According to r2SCAN, Ac2O6Os (P21/c) has a volume per atom of 15.9 A^3/atom.

According to PBEsol, CdMoN2 (P63mc) (on the lattice of ZnMoN2) has a frequency of the lowest Γ-point optical mode (negative values denote imaginary frequencies) of -59.06 1/cm.

According to r2SCAN, B3Sc4Se3Si3Zr2 (P-62m) has a bulk modulus of 133 GPa.

According to r2SCAN, Bi2MnO6Sc (C2/c) has an elastic shear modulus of 61 GPa and a Young's modulus of 152 GPa.

At the HSEsol level, La2BeO4 (P21/c) shows a calculated smallest direct gap of 5.53 eV, a calculated band gap with SOC of 5.50 eV, a ρ_calc of 6.75 g/cm³ and a signed distance to the hull of all other phases (positive above) of 14 meV per atom.

At the HSE06 level, NaInSeTe (R3m) shows a calculated energy band gap of 1.27 eV.

According to r²SCAN+rVV10, AsBa6Cl3Se2 (C2/m) has a ħω_p (intraband, unscreened) of 3.28 eV, a lowest plasmon energy ħω_pl of 1.50 eV, an extent of the optically clear region above the plasmon energy of 0.76 eV, an absorptance averaged over the solar spectrum in the opaque limit of 65 %, a T_vis of a 10 nm film of 88 % and a width of the photon-energy range with hyperbolic dispersion of 0.00 eV.

At the r2SCAN level, Ni3ZnGa3 (Ia-3d) shows an avg. Bader vol. (Ni) of 12.4 Å³, an avg. Bader vol. (Zn) of 12.3 Å³ and an avg. Bader vol. (Ga) of 13.7 Å³.

At the HSE06 level, Ga4P4SZn (R3m) (+1.5% isotropic strain within the (11-20) plane) shows a calculated energy band gap of 2.18 eV.

According to r²SCAN+rVV10, As3La6Sb2Se (C2/m) has a N(EF) of 0.22 per eV per atom.

At the r2SCAN level, Se4TeZn5 (I4/mmm) shows a volume per atom of 19.8 A^3/atom.

At the r2SCAN level, eta-carbide CNi6W6 (remark: metallic, and in good metals electrons carry most of the heat) shows a Wiedemann–Franz estimate of κe at T = 300 K of 8.8 W/(m K), a Pugh ratio (K/G) of 2.10, a longitudinal wave speed cL of 5.79 km s⁻¹, a shear sound velocity of 3.13 km s⁻¹, a vm of 3.49 km s⁻¹, a ΘD of 451 K and a minimum lattice contribution to the thermal conductivity of 1.3 W/(m K). Experimentally, CNi6W6 (Fd-3m) has a Debye temperature of 407 K (calorimetric, T^3 term of low-temperature specific heat).

At the r²SCAN+U level, Co3Cu2Mn3O16 (Cm) shows a mean Bader charge on copper atoms of 1.42 e, a mean Bader charge on cobalt atoms of 1.67 e, a mean Bader charge on manganese atoms of 2.01 e and a mean Bader charge on oxygen atoms of -0.87 e.

At the r²SCAN+D3(BJ)-ATM level, AuCsHgTe2 (Cmme) shows an ε(0) of 13.4.

At the r²SCAN+rVV10 level, C2SeU2 (P-3m1) shows a formation enthalpy of -0.64 eV atom⁻¹.

At the PBEsol level, Cu3Se3TeV (R3m) (remark: doubtful) shows an ε(0) of 10.3.